Computed values

[hybrid DFT (HSE06)] GdScS3 [Pnma]: calculated minimum direct band gap = 2.90 eV; vs experimental value: band gap = 2.1 eV (optical band gap)
[PBE0] DyNiSb [F-43m], on the r2SCAN structure (remark: 4f levels left out): calculated minimum direct band gap = 2.10 eV
[hybrid DFT (HSE06)] wurtzite AlSb [P6_3mc]: calculated minimum direct band gap = 1.60 eV; vs experimental value: AlSb (F-43m): smallest direct gap = 2.22 eV (300 K)
[hybrid DFT (HSE06)] monoclinic SiAsS3 [C2/m]: calculated minimum direct band gap = 2.44 eV, calculated SOC-corrected band gap = 2.36 eV
[hybrid DFT (HSE06)] bixbyite-type Tm2S3 (remark: 4f levels left out): calculated minimum direct band gap = 3.20 eV
[r2SCAN+D4] hexagonal LiAgSe [P6_3/mmc]: calculated minimum direct band gap = 0.36 eV
[r2SCAN+rVV10] trigonal KAu3SeS [P3m1]: calculated minimum direct band gap = 1.88 eV, calculated SOC-corrected band gap = 1.15 eV
[r2SCAN+U+rVV10] orthorhombic Tl2MnF5·H2O [Cmcm]: calculated minimum direct band gap = 2.08 eV, calculated SOC-corrected band gap = 2.06 eV